Simulation summary

Compound	Symmetry	System	Functional	Computed E_gap [eV]	observed
TaRhCo2	P4/mmm	-	DFT (LDA)	0.00	-
Ca2CuO3 (dicalcium cuprate)	Immm	-	rev-vdW-DF2	0.20	band gap 1.7 eV (electron spectroscopy)
B3 zinc(II) oxide	-	-	HSE06@PBE	2.33	band gap 3.27 eV (zinc blende)
cesium gold chloride (CsAu2Cl3)	Cmcm	-	optB88-vdW	1.76	-
Si2As2O	Cmc2_1	-	HSE06@PBE	1.66	-
KFeTiO4	Pc	-	r2SCAN+U	3.41	-
half-Heusler HfPtGe	F-43m	+1% biaxial strain in the (110) plane	HSE06@PBE	1.23	-
potassium tin bromide (KSn2Br5)	I4/mcm	-	r2SCAN+rVV10	2.50	-
A15 V3Ir	-	-	revPBE	0.00	band gap 0 eV (A15, a metal, no gap)
GeP2 (germanium diphosphide)	P-42_1m	-	DFT-HSE06	1.55	-
HgZr2N2Se2	P-3m1	-	DFT-r2SCAN	0.38	-
B1 calcium selenide	-	at 4 GPa	PBE0@PBE	3.56	CaSe (NaCl structure, Fm-3m) at ambient pressure: band gap 3.85 eV (2 K, indirect, X-Gamma)
BeZnSeTe	P3m1	-	HSE06+D3(BJ)	2.42	-
KYP2S6	P2_1	-	DFT-HSE06	3.63	-
TiSiO4 (titanium orthosilicate)	I-4m2	-	GW (G0W0@PBE)	4.08	-
barium strontium indium phosphide (BaSrIn4P4)	P-3m1	-	DD-RSH-CAM with spin-orbit coupling	0.79	-